Computed values

Formula & Symmetry & Case & Functional & Remark & Result & observed \\
\hline
Cd$_{3}$MnSe$_{4}$ & P$\bar{4}$3m, no. 215 & - & r²SCAN+rVV10 & - & energy above the convex hull 12 meV per atom; cohesive energy (E$_{coh}$) 3.05 eV per atom; mass per unit volume 5.35 g/cc & - \\
PbSe & Cmcm, no. 63 & - & HSE06 & - & computed smallest valence-to-conduction band separation at the same k-point 1.27 eV & PbSe (rocksalt, Fm-3m): smallest direct gap = 0.29 eV (300 K, direct) \\
HgCd$_{2}$Te$_{2}$Se & Cmc2$_{1}$, no. 36 & - & r²SCAN+rVV10 and r²SCAN & - & highest thickness-shear piezoelectric coupling K² 1.6 %; maximum effective transverse piezoelectric coefficient e$_{31}$,f 0.32 C m⁻²; energy harvesting figure of merit in the optimum orientation 0.8 GPa & - \\
BaLa$_{4}$Cu$_{4}$FeO$_{13}$ & P4/m, no. 83 & (110) slab, a half layer of BaFeO termination above O & r²SCAN & - & E$_{vac}$ − E$_{F}$ 4.11 eV & - \\
TbHo$_{3}$S$_{6}$ & P2$_{1}$/m, no. 11 & holmium interstitial ($\mathrm{Ho_{i}}$), under the most favorable growth conditions for the defect & r²SCAN with HSE06 band edges & further charges may be stable & midgap formation energy -0.47 eV & - \\
Bi$_{2}$Sn$_{2}$Te$_{5}$ & P$\bar{3}$m1, no. 164 & - & r²SCAN+rVV10 & - & mass per unit volume 7.04 g/cc; decomposition energy (negative if stable) 27 meV per atom; cohesive energy (E$_{coh}$) 2.98 eV per atom; Fermi-level density of states 0.04 per eV per atom & - \\
RhPd$_{2}$Pt$_{6}$ & C2/m, no. 12 & - & r²SCAN & - & electron occupation of the 4d subshell per rhodium atom 8.1; occupied Rh 4d band center relative to the Fermi level -2.76 eV; electron occupation of the 4d subshell per palladium atom 9.2; occupied Pd 4d band center relative to the Fermi level -2.92 eV; electron occupation of the 5d subshell per platinum atom 8.9; occupied Pt 5d band center relative to the Fermi level -3.40 eV & - \\
BiNbO4 & C2/c & +1% biaxial strain in the (001) plane & HSE06 & - & computed smallest direct gap 3.952 eV & unstrained BiNbO4 (P-1): band gap = 3.36 eV (powder, diffuse reflectance) \\